DFT results

crystal  space group  system  experiment  functional  result
Cu2HgS4Si  I-42m, tetragonal  -  -  PET-OMAD-S (machine-learned potential)  minimum optical phonon frequency ω_min at the Γ point (imaginary modes negative) 42.85 1/cm; average linear thermal expansion coefficient at 300 K 7.026 ×10⁻⁶ K⁻¹; average Grüneisen parameter at 300 K 0.869; heat capacity at constant pressure (300 K) 178.56 J/(mol K); entropy S at T = 298.15 K 256.16 J/(mol K)
half-Heusler LiCdP  F-43m  -  -  PET-OMAD-S (machine-learned potential)  minimum optical phonon frequency ω_min at the Γ point (imaginary modes negative) 210.7 1/cm; average linear thermal expansion coefficient at 300 K 18.74 ×10⁻⁶ K⁻¹; average Grüneisen parameter at 300 K 1.634; heat capacity at constant pressure (300 K) 69.69 J/(mol K); entropy S at T = 298.15 K 89.25 J/(mol K)
AlAsCdS  R3m, rhombohedral  -  -  DFT-PBEsol  minimum optical phonon frequency ω_min at the Γ point (imaginary modes negative) 54.64 1/cm; average linear thermal expansion coefficient at 300 K 4.847 ×10⁻⁶ K⁻¹; average Grüneisen parameter at 300 K 0.610; heat capacity at constant pressure (300 K) 90.44 J/(mol K); entropy S at T = 298.15 K 125.80 J/(mol K)
AlAsB3P3  Pm, monoclinic  -  -  DFT-PBEsol  minimum optical phonon frequency ω_min at the Γ point (imaginary modes negative) 63.94 1/cm; average linear thermal expansion coefficient at 300 K 3.592 ×10⁻⁶ K⁻¹; average Grüneisen parameter at 300 K 0.672; heat capacity at constant pressure (300 K) 140.56 J/(mol K); entropy S at T = 298.15 K 118.16 J/(mol K)
HfLu2MgO6  R-3, rhombohedral  -  -  DFT-r2SCAN  minimum optical phonon frequency ω_min at the Γ point (imaginary modes negative) 107.2 1/cm; average linear thermal expansion coefficient at 300 K 3.145 ×10⁻⁶ K⁻¹; average Grüneisen parameter at 300 K 0.387; heat capacity at constant pressure (300 K) 194.7 J/(mol K); entropy S at T = 298.15 K 202.1 J/(mol K)
HfRuSi  Pnma  -  -  DFT-PBEsol  minimum optical phonon frequency ω_min at the Γ point (imaginary modes negative) 89.60 1/cm; average linear thermal expansion coefficient at 300 K 6.132 ×10⁻⁶ K⁻¹; average Grüneisen parameter at 300 K 1.562; heat capacity at constant pressure (300 K) 68.82 J/(mol K); entropy S at T = 298.15 K 89.16 J/(mol K)
O8PbSi3  P2/m, monoclinic  -  -  DFT-PBEsol  minimum optical phonon frequency ω_min at the Γ point (imaginary modes negative) 130.9 1/cm; average linear thermal expansion coefficient at 300 K 4.906 ×10⁻⁶ K⁻¹; average Grüneisen parameter at 300 K 1.144; heat capacity at constant pressure (300 K) 196.8 J/(mol K); entropy S at T = 298.15 K 161.9 J/(mol K)
Cu4InY  F-43m, cubic  -  -  DFT-PBEsol  minimum optical phonon frequency ω_min at the Γ point (imaginary modes negative) 109.9 1/cm; average linear thermal expansion coefficient at 300 K 14.46 ×10⁻⁶ K⁻¹; average Grüneisen parameter at 300 K 1.938; heat capacity at constant pressure (300 K) 146.70 J/(mol K); entropy S at T = 298.15 K 213.48 J/(mol K)
HfSn2GeO8  C2/m  -  -  DFT-PBEsol  minimum optical phonon frequency ω_min at the Γ point (imaginary modes negative) 82.95 1/cm; average high-frequency dielectric constant 4.596; average linear thermal expansion coefficient at 300 K 3.583 ×10⁻⁶ K⁻¹; average Grüneisen parameter at 300 K 0.803; heat capacity at constant pressure (300 K) 225.2 J/(mol K); entropy S at T = 298.15 K 217.4 J/(mol K)
CuPt2W  P4/mmm, tetragonal  -  -  DFT-PBEsol  minimum optical phonon frequency ω_min at the Γ point (imaginary modes negative) 101.2 1/cm; average linear thermal expansion coefficient at 300 K 8.162 ×10⁻⁶ K⁻¹; average Grüneisen parameter at 300 K 2.220; heat capacity at constant pressure (300 K) 98.52 J/(mol K); entropy S at T = 298.15 K 144.04 J/(mol K)
L12 YAl3  Pm-3m  -  -  PET-OMAD-S (machine-learned potential)  minimum optical phonon frequency ω_min at the Γ point (imaginary modes negative) 157.9 1/cm; average linear thermal expansion coefficient at 300 K 11.28 ×10⁻⁶ K⁻¹; average Grüneisen parameter at 300 K 1.338; heat capacity at constant pressure (300 K) 92.64 J/(mol K); entropy S at T = 298.15 K 109.64 J/(mol K)
AlW3  Pm-3n, cubic  -  -  DFT-r2SCAN  minimum optical phonon frequency ω_min at the Γ point (imaginary modes negative) 128.6 1/cm; average linear thermal expansion coefficient at 300 K 5.321 ×10⁻⁶ K⁻¹; average Grüneisen parameter at 300 K 1.731; heat capacity at constant pressure (300 K) 93.00 J/(mol K); entropy S at T = 298.15 K 118.72 J/(mol K)
InMg3N  Pm-3m, cubic  -  -  DFT-PBEsol  minimum optical phonon frequency ω_min at the Γ point (imaginary modes negative) 149.5 1/cm; average linear thermal expansion coefficient at 300 K 15.31 ×10⁻⁶ K⁻¹; average Grüneisen parameter at 300 K 1.524; heat capacity at constant pressure (300 K) 113.90 J/(mol K); entropy S at T = 298.15 K 134.60 J/(mol K)
Al2Ga3InP6  Pmm2, orthorhombic  -  -  DFT-r2SCAN  minimum optical phonon frequency ω_min at the Γ point (imaginary modes negative) 69.15 1/cm; average linear thermal expansion coefficient at 300 K 4.221 ×10⁻⁶ K⁻¹; average Grüneisen parameter at 300 K 0.641; heat capacity at constant pressure (300 K) 258.0 J/(mol K); entropy S at T = 298.15 K 301.1 J/(mol K)
F3NSr3  Pm-3m, cubic  -  -  PET-OMAD-S (machine-learned potential)  minimum optical phonon frequency ω_min at the Γ point (imaginary modes negative) 91.41 1/cm; average linear thermal expansion coefficient at 300 K 17.00 ×10⁻⁶ K⁻¹; average Grüneisen parameter at 300 K 1.671; heat capacity at constant pressure (300 K) 164.22 J/(mol K); entropy S at T = 298.15 K 215.18 J/(mol K)
Ti2NbAl5  Pmmm  -  -  DFT-r2SCAN  minimum optical phonon frequency ω_min at the Γ point (imaginary modes negative) 164.3 1/cm; average linear thermal expansion coefficient at 300 K 8.884 ×10⁻⁶ K⁻¹; average Grüneisen parameter at 300 K 1.455; heat capacity at constant pressure (300 K) 179.76 J/(mol K); entropy S at T = 298.15 K 184.72 J/(mol K)
RuPdP  F-43m  -  -  DFT (LDA)  minimum optical phonon frequency ω_min at the Γ point (imaginary modes negative) 244.7 1/cm; average linear thermal expansion coefficient at 300 K 7.154 ×10⁻⁶ K⁻¹; average Grüneisen parameter at 300 K 1.998; heat capacity at constant pressure (300 K) 68.40 J/(mol K); entropy S at T = 298.15 K 78.69 J/(mol K)
ZrS2  P21/m  -  ZrS2 (P-3m1): linear thermal expansion coefficient = 11.7 10⁻⁶/K (300 to 1273 K), heat capacity = 68.8 J/(mol K) (298 K), standard entropy = 18.7 cal/(mol K) (298 K)  DFT-PBEsol  minimum optical phonon frequency ω_min at the Γ point (imaginary modes negative) 102.4 1/cm; average linear thermal expansion coefficient at 300 K 8.842 ×10⁻⁶ K⁻¹; average Grüneisen parameter at 300 K 1.115; heat capacity at constant pressure (300 K) 67.74 J/(mol K); entropy S at T = 298.15 K 80.25 J/(mol K)
Al2BiSbO8  Cmmm  -  -  DFT-PBEsol  minimum optical phonon frequency ω_min at the Γ point (imaginary modes negative) 99.62 1/cm; average linear thermal expansion coefficient at 300 K 4.821 ×10⁻⁶ K⁻¹; average Grüneisen parameter at 300 K 1.022; heat capacity at constant pressure (300 K) 216.5 J/(mol K); entropy S at T = 298.15 K 187.2 J/(mol K)
Al2RhTi  P4/mmm, tetragonal  -  -  DFT-r2SCAN  minimum optical phonon frequency ω_min at the Γ point (imaginary modes negative) 171.8 1/cm; average linear thermal expansion coefficient at 300 K 8.902 ×10⁻⁶ K⁻¹; average Grüneisen parameter at 300 K 1.580; heat capacity at constant pressure (300 K) 91.64 J/(mol K); entropy S at T = 298.15 K 99.28 J/(mol K)
AlCu2Pt  P4/mmm, tetragonal  -  -  DFT-PBEsol  minimum optical phonon frequency ω_min at the Γ point (imaginary modes negative) 125.9 1/cm; average linear thermal expansion coefficient at 300 K 11.97 ×10⁻⁶ K⁻¹; average Grüneisen parameter at 300 K 2.178; heat capacity at constant pressure (300 K) 96.44 J/(mol K); entropy S at T = 298.15 K 130.80 J/(mol K)
alpha-AgAlO2  -  at 12 GPa  -  DFT-r2SCAN  minimum optical phonon frequency ω_min at the Γ point (imaginary modes negative) 87.51 1/cm; linear thermal expansion coefficient perpendicular to the c axis at 300 K 6.168 ×10⁻⁶ K⁻¹; heat capacity at constant pressure (300 K) 69.76 J/(mol K); entropy S at T = 298.15 K 64.56 J/(mol K)
Ag2S2Sr  P-3m1, trigonal  -  -  DFT-PBEsol  minimum optical phonon frequency ω_min at the Γ point (imaginary modes negative) 63.84 1/cm; average linear thermal expansion coefficient at 300 K 19.55 ×10⁻⁶ K⁻¹; linear thermal expansion coefficient perpendicular to the c axis at 300 K 19.63 ×10⁻⁶ K⁻¹; αc at 300 K 19.39 ×10⁻⁶ K⁻¹; average Grüneisen parameter at 300 K 2.084; heat capacity at constant pressure (300 K) 123.35 J/(mol K)
GeO8SnTi2  Cmmm, orthorhombic  -  -  PET-OMAD-S (machine-learned potential)  minimum optical phonon frequency ω_min at the Γ point (imaginary modes negative) 74.37 1/cm; average linear thermal expansion coefficient at 300 K 6.451 ×10⁻⁶ K⁻¹; average Grüneisen parameter at 300 K 1.343; heat capacity at constant pressure (300 K) 224.2 J/(mol K); entropy S at T = 298.15 K 196.9 J/(mol K)
AgMgPtZr  F-43m, cubic  -  -  PET-OMAD-S (machine-learned potential)  minimum optical phonon frequency ω_min at the Γ point (imaginary modes negative) 76.54 1/cm; average linear thermal expansion coefficient at 300 K 12.78 ×10⁻⁶ K⁻¹; average Grüneisen parameter at 300 K 2.155; heat capacity at constant pressure (300 K) 97.32 J/(mol K); entropy S at T = 298.15 K 157.88 J/(mol K)
Mo2RhNi  Pmmm  -  -  DFT-r2SCAN  minimum optical phonon frequency ω_min at the Γ point (imaginary modes negative) 129.6 1/cm; average linear thermal expansion coefficient at 300 K 7.716 ×10⁻⁶ K⁻¹; average Grüneisen parameter at 300 K 2.177; heat capacity at constant pressure (300 K) 97.32 J/(mol K); entropy S at T = 298.15 K 125.12 J/(mol K)
CoB  Cmcm  -  CoB (B27, Pnma): heat capacity = 34.6 J/(mol K) (298 K), standard entropy = 30.5 J/(mol K) (298 K)  DFT-r2SCAN  minimum optical phonon frequency ω_min at the Γ point (imaginary modes negative) 197.3 1/cm; average linear thermal expansion coefficient at 300 K 7.014 ×10⁻⁶ K⁻¹; average Grüneisen parameter at 300 K 1.710; heat capacity at constant pressure (300 K) 36.44 J/(mol K); entropy S at T = 298.15 K 30.68 J/(mol K)
B20 NiSi  -  -  NiSi (Pnma): linear thermal expansion coefficient = 12 10⁻⁶/K (approximate average for polycrystalline thin film), heat capacity = 45.63 J/(mol K) (293 K), standard entropy = 44.4 J/(mol K) (298 K)  DFT-r2SCAN  minimum optical phonon frequency ω_min at the Γ point (imaginary modes negative) 119.9 1/cm; average linear thermal expansion coefficient at 300 K 12.36 ×10⁻⁶ K⁻¹; average Grüneisen parameter at 300 K 2.249; heat capacity at constant pressure (300 K) 45.86 J/(mol K); entropy S at T = 298.15 K 51.14 J/(mol K)
SnS2  Fd-3m  -  SnS2 (P-3m1): heat capacity = 70.11 J/(mol K) (298.15 K, evaluated compilation), standard entropy = 87.51 J/(mol K) (298.15 K, evaluated compilation)  DFT-PBEsol  minimum optical phonon frequency ω_min at the Γ point (imaginary modes negative) 56.53 1/cm; average linear thermal expansion coefficient at 300 K 8.950 ×10⁻⁶ K⁻¹; average Grüneisen parameter at 300 K 0.679; heat capacity at constant pressure (300 K) 68.73 J/(mol K); entropy S at T = 298.15 K 89.58 J/(mol K)
PtRuSi2Zr2  Pmn2_1, orthorhombic  -  -  DFT-r2SCAN  minimum optical phonon frequency ω_min at the Γ point (imaginary modes negative) 97.35 1/cm; average linear thermal expansion coefficient at 300 K 7.535 ×10⁻⁶ K⁻¹; average Grüneisen parameter at 300 K 1.899; heat capacity at constant pressure (300 K) 139.32 J/(mol K); entropy S at T = 298.15 K 173.34 J/(mol K)
Cu2LiSi  Fm-3m, cubic  at 15 GPa  -  DFT-PBEsol  minimum optical phonon frequency ω_min at the Γ point (imaginary modes negative) 182.7 1/cm; average linear thermal expansion coefficient at 300 K 10.26 ×10⁻⁶ K⁻¹; average Grüneisen parameter at 300 K 1.702; heat capacity at constant pressure (300 K) 84.68 J/(mol K); entropy S at T = 298.15 K 92.24 J/(mol K)
ordered Hf0.5Ti0.5C  P4/mmm, tetragonal  -  -  DFT-PBEsol  minimum optical phonon frequency ω_min at the Γ point (imaginary modes negative) 226.5 1/cm; average linear thermal expansion coefficient at 300 K 5.948 ×10⁻⁶ K⁻¹; linear thermal expansion coefficient perpendicular to the c axis at 300 K 5.980 ×10⁻⁶ K⁻¹; αc at 300 K 5.884 ×10⁻⁶ K⁻¹; average Grüneisen parameter at 300 K 1.672; heat capacity at constant pressure (300 K) 36.86 J/(mol K)